Computed values

At the HSE06 level, monoclinic C6H21Cl3N2 (space group P21, No. 4) shows a calculated energy band gap of 7.00 eV.
At the r2SCAN+D3(BJ) level, the (11-20) surface of InAl3P3Sb (space group R3m) (10.1 Å film) shows a calculated energy band gap of 0.82 eV.
According to HSE06, monoclinic C16H13Br2ClN2O3 (space group P21, No. 4) has a calculated energy band gap of 4.40 eV.
At the HISS+SOC level, the (10-10) surface of hexagonal RhAuO2 (space group P63/mmc, No. 194) (8.0 Å film) (remark: doubtful) shows a calculated energy band gap of 1.42 eV.
At the HSE06 level, NASICON-type TlTi2P3O12 shows a calculated energy band gap of 4.11 eV.
According to HSE06, SrPtO3 (space group Cmcm) has a calculated energy band gap of 2.81 eV.
According to HSE06, monoclinic PbHgSSe (space group P2/m, No. 10) has a calculated energy band gap of 1.66 eV.
At the HSE06 level, monoclinic Cu2SeCl2 (space group C2/c, No. 15) shows a calculated energy band gap of 0.00 eV.
According to HSE06, trigonal Nb2ScK3O8 (space group P-3m1, No. 164) has a calculated energy band gap of 5.58 eV.
According to HSE06, trigonal Lu3FrF10 (space group P3m1, No. 156) has a calculated energy band gap of 8.90 eV.
According to r2SCAN, orthorhombic potassium strontium vanadate (space group Pnma, No. 62) has a calculated energy band gap of 4.28 eV.
At the r2SCAN level, Mg2TcGa3 (space group R-3m) shows a calculated energy band gap of 0.00 eV.
At the HSE06 level, L21 TiRu2Si shows a calculated energy band gap of 0.73 eV. Experiment gives TiRu2Si (Fm-3m) a band gap of 0.24 eV (polycrystal).
At the r2SCAN+SOC level, CaSn2 (space group P21/m) shows a calculated energy band gap of 0.00 eV.
According to rev-vdW-DF2, Cs2HgSe2 (space group Pbam) has a calculated energy band gap of 1.77 eV. As measured, it has an optical gap of 2.9 eV (powder, diffuse reflectance onset).
At the r2SCAN level, rhombohedral CuNiRu2 (space group R-3m, No. 166) shows a calculated energy band gap of 0.00 eV.
According to PBEsol, tetragonal Cu2PtSc (space group P4/mmm, No. 123) (at 10 GPa) has a calculated energy band gap of 0.00 eV.
At the HISS+SOC level, monoclinic La2SrBaF10 (space group C2, No. 5) shows a calculated energy band gap of 10.19 eV.
According to PBEsol+DMFT, NbWB (space group Cmcm) has a calculated energy band gap of 0.00 eV.
According to r2SCAN+U, rhombohedral CrMn2SbO6 (space group R3, No. 146) has a calculated energy band gap of 2.21 eV.
According to HSE06, orthorhombic Al2Ga2AsSb3 (space group Fmm2, No. 42) (Aem2 order) has a calculated energy band gap of 1.00 eV.
At the HSE06 level, a configurationally random alloy of Sb2S1.5Se1.5 (space group Pnma, No. 62) shows a calculated energy band gap of 1.61 eV. In experiments on Sb2S1.5Se1.5 (alloy, Pnma), the band gap is 1.33 eV (nanostructure, optical absorption).
According to DD-r2SCANH, C14H8Se2 (space group P21/c) (at 6 GPa) has a calculated energy band gap of 3.46 eV.
At the HSE06 level, orthorhombic AgGdBaSe3 (space group Cmcm, No. 63) shows a calculated energy band gap of 2.08 eV.